Values from experiment

UN (NaCl type, Fm-3m, Z = 4, X-ray diffraction) | measured | unit-cell volume 117.1 Å³, or 14.63 Å³ per atom
LaMnO3 (Pnma, 20 atoms per cell, diffraction) | measured | unit-cell volume 242.4 Å³, or 12.12 Å³ per atom
LiInCr4O8 (cubic breathing pyrochlore spinel, F-43m, Z = 4, powder, 298 K, XRD Rietveld refinement) | measured | unit-cell volume 593.5 Å³, or 10.60 Å³ per atom
CaFeSi2O6 (C2/c, 40 atoms per cell, 298 K, diffraction) | measured | unit-cell volume 450.8 Å³, or 11.27 Å³ per atom